Computed values

[r2SCAN meta-GGA] BiMgZnO₄ in Imma, no. 74: volume = 12.7 Å3/atom
[DFT (PBEsol)] CsCl-type RhIn, +1.5% (001) biaxial strain: volume = 16.3 Å3/atom [observed: unstrained RhIn (Pm-3m): volume = 16.32 Å³/atom (diffraction)]
[r2SCAN meta-GGA] Fe₄Pt₅Al in P4/mmm, no. 123: volume = 14.0 Å3/atom
[DFT-LDA] In4TeSeS2 in Cm: volume = 28.1 Å3/atom